Calculations on LaNi2SnP (P4/nmm) with LDA (remark: doubtful: it includes the strain energy of another functional's geometry) yield a formation enthalpy of -0.80 eV/atom. Calculations on BaGaSn (P3m1) with r2SCAN yield a (ρλ)_max (worst transport axis) of 29.3 ×10⁻¹⁶ Ω m². With r2SCAN+rVV10, we obtain for Y3PtO (Cmcm) a bulk modulus B of 101 GPa. With BEEF-vdW, we obtain for BaAu2Sn2 (P2_1/m) a mean atomic volume of 28.0 Å^3/atom. Experiment gives BaAu2Sn2 (P4/nmm) a volume of 25.76 Å³/atom (273 K, diffraction). Calculations on WMo3Se4S4 (P-6m2) with r2SCAN+rVV10 yield a shear elastic modulus of 38.3 GPa, an E of 93.1 GPa, a Poisson's ratio of 0.22, a density of 6.56 g/cm³, a B of 39.9 GPa and a universal elastic anisotropy index of 4.8. Calculations on Zr3Pd2Zn (P4/mmm) with r2SCAN yield a N(EF) of 0.90 per eV per atom. Calculations on MgCu2Zn2 (R-3m) with r2SCAN yield an ε′(633 nm) of -1.1 and an imaginary permittivity ε″ at 633 nm of 16. With r2SCAN, we obtain for the (10-10) surface of CePdAs (P63/mmc) (ending in half a plane of Ce over PdAs) a perpendicular relaxation of the outermost cerium atoms away from the slab's central plane of -0.38 Å.